DFT results

We ran r²SCAN+U on BiMnGaO5 (#55) and found that its largest spin moment within a sphere is 2.60 μB, its mean spin splitting in the top 1 eV of filled states is 0.017 eV, its mean spin splitting in the bottom 1 eV of empty states is 0.012 eV and its best other order less best altermagnet is 0.1 meV per magnetic atom.

We ran r2SCAN meta-GGA on PuNiC2 (#38) and found that its largest spin moment within a sphere is 4.69 μB.

When UVN2 (#62) is calculated with r2SCAN meta-GGA, the largest spin moment within a sphere is 1.14 μB, the mean spin splitting in the top 1 eV of filled states is 0.024 eV, the mean spin splitting in the bottom 1 eV of empty states is 0.017 eV and the largest spin polarisation of a current is 15 %.

When Na2MnSiO4 (#7) is calculated with r²SCAN+U, the largest spin moment within a sphere is 4.04 μB and the best other order less best altermagnet is -1.0 meV per magnetic atom.

When Fe2Pd6Zn (#69) is calculated with r2SCAN meta-GGA, the largest spin moment within a sphere is 3.47 μB.

We ran r²SCAN+U on LiNpF4 (#15) and found that its largest spin moment within a sphere is 3.50 μB.

When Li3U2ZrS6 (#12) is calculated with r2SCAN meta-GGA, the largest spin moment within a sphere is 2.33 μB.

We ran r2SCAN meta-GGA on Na2AgUS4 (P2/m) and found that its largest spin moment within a sphere is 1.19 μB.

We ran r²SCAN+U on TlBa2LaCu2O7 (#25) and found that its largest spin moment within a sphere is 0.58 μB and its best other order less best altermagnet is -157 meV per magnetic atom.

We ran r²SCAN+U on SrCu3Hf4O12 (#204) and found that its largest spin moment within a sphere is 0.70 μB.

We ran r²SCAN+U on Na4NiRuO6 (C2) and found that its largest spin moment within a sphere is 1.46 μB.

When Mn3Rh13 (#38) is calculated with r2SCAN meta-GGA, the largest spin moment within a sphere is 3.73 μB.

When CrTh2N3 (Immm) is calculated with r2SCAN meta-GGA, the largest spin moment within a sphere is 2.22 μB.

When CePtSi2 (Cmcm) is calculated with r2SCAN meta-GGA, the largest spin moment within a sphere is 0.87 μB. When it is measured, the ordered moment is 0.45 μB (CeNiGe2-type orthorhombic, powder, for Ce, 0.3 K, neutron diffraction).

When NaHgUBr6 (#163) is calculated with r²SCAN+rVV10, the largest spin moment within a sphere is 1.49 μB.

We ran r²SCAN+U on FeGa2GeO6 (C2/c) and found that its largest spin moment within a sphere is 3.45 μB.